## BeAu (P213, 8 atoms per cell, 300 K, synchrotron powder XRD)
Experimental results
unit cell volume: 101.8 Å³

## Mg2Co12P7 (P-6, 21 atoms per cell, diffraction)
Experimental results
unit cell volume: 246.5 Å³

## Fe3Si (D0_3, Fm-3m, 16 atoms per cell, powder XRD)
Experimental results
unit cell volume: 180.4 Å³

## LiGa2Rh (Fm-3m, 16 atoms per cell, single crystal, 295 K, single-crystal X-ray diffraction)
Experimental results
unit cell volume: 216 Å³

## ZnIn2S4 (R3m, hexagonal axes, Z = 3, diffraction)
Experimental results
unit cell volume: 475.7 Å³

## DyCrO3 (orthorhombic perovskite, Pnma, 20 atoms per cell, ceramic, 300 K, Pbnm setting, synchrotron powder XRD)
Experimental results
unit cell volume: 221.2 Å³

## K3TbP2O8 (P21/m, Z = 2, 293 K, diffraction)
Experimental results
unit cell volume: 392.4 Å³

## CsUTe6 (Pnma, 64 atoms per cell, single crystal, 113 K, single-crystal X-ray diffraction)
Experimental results
unit cell volume: 2301 Å³

## Fe(OH)2 (hexagonal, P-3m1, 5 atoms per cell)
Experimental results
unit cell volume: 42.35 Å³

## TmMo6Se8 (rhombohedral, R-3, Z = 3, hexagonal axes)
Experimental results
unit cell volume: 898 Å³

## CaBe13 (NaZn13 type, Fm-3c, 112 atoms per cell)
Experimental results
unit cell volume: 1096 Å³

## Ni6Mo6C (Fd-3m, 104 atoms per cell, powder, 295 K, X-ray diffraction)
Experimental results
unit cell volume: 1293 Å³

## Cs3Nb2Cl9 (hexagonal, K3W2Cl9-related, P63/mmc, 28 atoms per cell)
Experimental results
unit cell volume: 818.6 Å³

## CsVPO5 (P212121, Z = 4, 296 K, diffraction)
Experimental results
unit cell volume: 549.9 Å³

## MgH12SO9 (R3, hexagonal axes, Z = 3, diffraction)
Experimental results
unit cell volume: 607.7 Å³

## C6H7O5N (P-1, Z = 4, 273 K, diffraction)
Experimental results
unit cell volume: 713.9 Å³

## Mo3Os (Pm-3n, 8 atoms per cell, diffraction)
Experimental results
unit cell volume: 122.6 Å³

## H4C6S3N2 (Cc, Z = 4, 100 K, diffraction)
Experimental results
unit cell volume: 778 Å³

## Cr3Pt (A15, Pm-3n, 8 atoms per cell)
Experimental results
unit cell volume: 104.2 Å³

## SrAu2 (Imma, Z = 4, diffraction)
Experimental results
unit cell volume: 289.8 Å³

## NaAlI4 (Pnma, Z = 4, diffraction)
Experimental results
unit cell volume: 990.9 Å³

## K2AgI3 (Pnma, 24 atoms per cell, diffraction)
Experimental results
unit cell volume: 923.4 Å³

## PbBr2 (Pnma, 12 atoms per cell, diffraction)
Experimental results
unit cell volume: 363.8 Å³

## NiMnSb (half-Heusler C1b, F-43m, Z = 4)
Experimental results
unit cell volume: 208.2 Å³